Q: What does GGA-PBE give for CaF2-type CoSi2 (at 5 GPa)?
A: The cell volume per atom is 12.5 Å^3/atom.
In the lab, CoSi2 (Fm-3m) at ambient pressure shows a volume of 12.87 Å³/atom (diffraction).

Task: estimate the PET-MAD-S 1.6 (machine-learned potential) result for marcasite-type FeSe2 [Pnnm] (-2.4% biaxial strain in the (100) plane).
Answer: E_strain 14.69 meV atom⁻¹ and average in-plane stress (tensile positive) -6.255 GPa

Task: estimate the r²SCAN result for NaLuW2O8 [I-4].
Answer: E_form -2.71 eV per atom

Task: estimate the LAK result for rock-salt PbS.
Answer: cell volume per atom 28.4 Å^3/atom
As measured, PbS (Fm-3m) has a volume of 26.06 Å³/atom (250 K, diffraction).

Task: estimate the vdW-DF2 result for fcc Ir [Fm-3m].
Answer: computed energy gap 0.00 eV
As measured, it has a band gap of 0 eV (a metal, no gap).

Task: estimate the GGA-PBE result for a (11-20) slab of AuAg (about 9 Å thick ({110} on the underlying cubic axes), with Zn for the outermost Ag).
Answer: work function 4.00 eV

Q: What does r²SCAN give for tetragonal W4FeNiB4 [P4/mnc]?
A: The density is 14.25 g cm⁻³, the crystal binding energy relative to isolated atoms is 6.96 eV per atom and the electronic density of states at the Fermi level N(E_F) is 0.385 per eV per atom.

Task: estimate the r²SCAN result for PbGd4Se3 [I4/mmm].
Answer: density 8.35 g cm⁻³, energy relative to competing phases 1 meV atom⁻¹, crystal binding energy relative to isolated atoms 5.01 eV per atom and electronic density of states at the Fermi level N(E_F) 0.40 per eV per atom

Q: What does EAM (force field) give for rhombohedral ordered W0.625Mo0.375 [R32]?
A: The min. optical phonon freq. at Γ (imag. as negative) is 108.3 cm⁻¹.

Q: What does PBE+U give for triclinic La2CrTcO8 [P-1]?
A: The net magnetic moment μ is 0.00 Bohr magnetons per atom.

Task: estimate the GGA-PBE result for GeSi2O6 [I-42m].
Answer: cell volume per atom 19.6 Å^3/atom

Q: What does GGA-PBEsol give for magnesite (MgCO3) [R-3c]?
A: The density is 3.016 g cm⁻³, the average nearest-neighbour interatomic distance is 1.454 Å, the lattice parameter along the a axis is 4.648 Å, the c-axis lattice parameter is 14.88 Å and the mean interatomic distance between magnesium and its 6 nearest neighbouring atoms is 2.098 Å.
Experiment gives MgCO3 (R-3c) a density of 2.958 g/cm³ (magnesite) and a = 4.632, c = 15.01 Å (magnesite).

Q: What does r²SCAN give for HfAuAl [F-43m]?
A: The density is 11.01 g cm⁻³, the energy relative to competing phases is 20 meV atom⁻¹ and the crystal binding energy relative to isolated atoms is 5.08 eV per atom.

Task: estimate the GGA-PBEsol result for PtCoO2 delafossite (+1.5% biaxial strain in the (0001) plane).
Answer: density of states within about 0.2 eV of the Fermi energy 0.149 states/eV per atom, Drude plasma energy ħω_p averaged over directions 4.588 eV, in-plane Drude plasma frequency 5.619 eV, (ρλ)_ab 14.76 10⁻¹⁶ Ω m², E_strain 6.178 meV atom⁻¹ and average in-plane stress (tensile positive) 6.455 GPa

Q: What does PBEsol+DMFT at 600 K give for CrSbO4 [I41md] (double counting: following, kelvin: 600)?
A: The percentage of magnetic-ion-derived states at the poorer edge of the DMFT gap E_g, reported as 0 if E_g is zero or set by a wide band is 0.0 % and the DMFT lasting moment m averaged over the Cr sites is 2.9 μB.

Task: estimate the PET-OMAD-S (machine-learned potential) result for rhombohedral ordered NiGe0.25Si0.75 [R3] (remark: without LO-TO splitting).
Answer: highest-frequency Γ mode without LO–TO splitting 369 cm⁻¹